According to DFT-r2SCAN, ordered Ga0.5Al0.5Sb (I-42d) has a powder SHG coefficient of 116 pm/V, a maximum SHG coefficient d for parallel pump and harmonic polarizations of 159 pm/V and a Miller's ratio of 0.083 pm/V.

At the HSE06 + spin-orbit coupling level, the ZnxCd1−xS (x = 0.375)/ZnSe interface (substrate: GaAs(001)) shows a conduction band offset ΔEc (positive if lower in Zn0.375Cd0.625S) of 0.509 eV, a valence band offset ΔEv (positive if lower in ZnSe) of -0.621 eV, a theoretical band gap of Zn0.375Cd0.625S of 2.430 eV and a theoretical band gap of ZnSe of 2.318 eV.

According to r2SCAN+U, Mn3Li4O7 (P-1) has an E_above_hull of 30 meV/atom and a ρ_calc of 4.07 g/cc.

According to r2SCAN+rVV10, CrGa3Te6 (P21/m) (remark: the magnetic order is undecided) has a maximum on-site magnetic moment of 3.21 Bohr magnetons, a magnetization of 0.12 T, a magnitude of the spin polarization at the Fermi level of 66 % and an energy change from FM to the most stable non-FM ordering of 1 meV per magnetic atom.

At the r2SCAN+rVV10 level, C5H10N2O8Zn (P-1) shows a formation energy per atom of -0.84 eV per atom.

According to r2SCAN+rVV10, BiBa8P4 (F-43m) has a number of interstitial electrons per formula unit of 0.37.

At the PBEsol+SOC level, Mn3CaSiGe3O12 (R-3) (remark: not the ground state) shows a maximum spin magnetic moment on a single atom of 4.468 Bohr magnetons and a largest orbital moment magnitude on any atom of 0.001 Bohr magnetons.

According to r2SCAN+rVV10, Zn2Ag2Ba3P4 (P-3m1) has an ωp of 0.83 eV, a root-mean-square Fermi velocity of 4.24 ×10⁵ m/s, a resistivity–mean free path product (ρλ) of 341 ×10⁻¹⁶ Ω m², a ħω_p (max) of 1.02 eV and a ρλ product along the best axis of 228 ×10⁻¹⁶ Ω m².

According to r2SCAN+U, YNi4Au3O12 (Im-3) has a quadrupole asymmetry parameter for oxygen of 0.04, an abs(CQ) for O of 8.51 MHz and a position of the highest-frequency peak in the oxygen NQR spectrum of 2.55 MHz.

According to DFT-r2SCAN, ZnOHF (Pnma) (for T = 300 K) has a frequency at 50% cumulative lattice thermal conductivity of 63 cm⁻¹ and a frequency at 90% cumulative lattice thermal conductivity of 173 cm⁻¹.

At the DFT-r2SCAN level, AlCu2Y2 (Immm) shows a free-carrier plasma energy without interband screening of 4.22 eV, a smallest eigenvalue of the unscreened plasma frequency tensor of 3.47 eV, a lowest plasmon energy of 13.35 eV, a −ε1/ε2 at 633 nm of 0.88, a fraction of incident sunlight absorbed by an opaque specimen of 35 % and a visible light transmittance of a 10 nm film of 38 %.

At the DFT-r2SCAN level, Ca3Mg2In (Cmmm) shows a product of resistivity and electron mean free path along the least favourable axis of 16.3 ×10⁻¹⁶ Ω m².

According to DFT-r2SCAN, a (111) slab of HgPt5P (P4/mmm) has a surface formation energy of 1.32 J/m².

According to DFT-r2SCAN, AgAu3InGa (P21/m) has a density of states at the Fermi energy of 0.26 per eV per atom.

According to DFT-r2SCAN, a dilute Se impurity in Pd2NiTe2 (Ibam) (remark: it replaces Te; with a chemical potential of -0.4 eV for the replaced atom) has an impurity solution energy relative to its pure element of -0.35 eV.

According to DFT-r2SCAN, Hf2ON2 (P1) has a theoretical VBM–CBM gap of 2.44 eV.

At the SevenNet-l3i5 (machine-learned potential) level, GdO2 (C2/m) shows a V/N of 13.8 Å3/atom.

At the DFT-r2SCAN level, AuRhS2O8 (C2/m) (remark: has imaginary modes) shows a minimum phonon frequency (negative if imaginary) of -110 cm⁻¹ and a phonon cut-off frequency ν_max of 1227 cm⁻¹.

According to DFT-HSE06, Cl on O's site in SrAl2O4 (P63) (site 6c at 0.21 0.42 0.82) has a (+1/−1) thermodynamic transition level above the valence band edge of 4.81 eV and a (+1/−1) thermodynamic transition level below the conduction band edge of 1.02 eV.

According to r2SCAN+rVV10 with HSE06 band edges, RuAl(110) on SrF2(110) (fluorite structure) has a ΦBn of 3.40 eV.

At the r2SCAN+rVV10 level, C6H6B2O4F2 (P-1) shows an electron DOS mass mde of 1.2 m0, an effective density of states for electrons at room temperature of 3.2e+19 cm⁻³, a splitting between the lowest and second-lowest conduction bands of 2.08 eV, a hole effective mass of 4.2 m0, a density of states effective mass of holes of 6.2 m0 and a VB effective density of states at room temperature of 3.9e+20 cm⁻³.

At the r2SCAN+rVV10 level, Ce2TlS6 (Immm) shows a site-resolved magnetic moment (Ce) of 0.54 Bohr magnetons.

According to AM05, ordered In0.5Ga0.5Y2Sb3 (Cm) has a mean density of states in a window of roughly ±0.4 eV centred on EF of 0.222 states/eV per atom.

According to DFT-r2SCAN, rhombohedral TiBaO3 (R3m) (remark: without LO-TO splitting) has a top zone-centre optical mode of 541 cm⁻¹. Measurements on TiBaO3 (R3m) find a highest zone-centre phonon of 522 cm⁻¹ (single crystal, Raman scattering).

According to r2SCAN shifted to the HSE06 gap, RhK3O3 (P-1) has a long-wavelength refractive index of 1.83, a high-frequency dielectric constant of 3.37, a 589 nm refractive index of 1.91, an optical birefringence (λ → ∞) of 0.192, a birefringence value (Δn) at λ = 589 nm of 0.226 and a direct-transition absorption onset at α = 1 × 10⁴ cm⁻¹ of 2.67 eV.

According to DFT-r2SCAN, the 121Sb Mössbauer effect in Co2TaScSb2 (Pmn21) has a site-averaged isomer shift δIS (rel. to InSb) of 2.96 mm/s.

According to DFT-r2SCAN, Am2LiO3 (Immm) has a distance between the nearest lithium and oxygen atoms of 1.87 Å and a distance between the nearest americium and oxygen atoms of 2.41 Å.

According to DFT-r2SCAN, GaPd2CaGe (P4/nmm) has an ε2 at 0.5 eV excluding the intraband (Drude) term of 88, an ε2 at 0.75 eV excluding the intraband (Drude) term of 45, an ε2 at 1 eV excluding the intraband (Drude) term of 25, an ε2 at 1.25 eV excluding the intraband (Drude) term of 19, an ε2 at 1.5 eV excluding the intraband (Drude) term of 18 and an ε2 at 2 eV excluding the intraband (Drude) term of 8.6.

According to DFT-r2SCAN, Sn4Ag2Sr3 (C2/m) has a reflectance at 450 nm of 52 %, a reflectance at 550 nm of 47 %, a reflectance at 633 nm of 39 % and a reflectance at 650 nm of 39 %.

According to r2SCAN+rVV10, cubic PbSe (110) on monoclinic As2Se3 (010) has an interface separation energy of 0.395 J/m², a shortest interatomic distance across the interface of 3.37 Å and a dipole potential step across the interface of 0.177 eV.

At the r2SCAN+rVV10 level, W3Te4Se2 (P3m1) shows an E_above_hull of 61 meV/atom, an E_coh of 4.73 eV per atom, a ρ_calc of 9.14 g/cc and an E_form (SOC) of -0.191 eV per atom.

At the HSE06 + spin-orbit coupling level, n-type carriers in ZrSr2GeO6 (Fm-3m) shows a maximum power factor divided by relaxation time at room temperature of 12 ×10¹⁰ W/(m K² s), a maximum power factor divided by relaxation time at 600 K of 35 ×10¹⁰ W/(m K² s) and a maximum power factor divided by relaxation time at 900 K of 61 ×10¹⁰ W/(m K² s).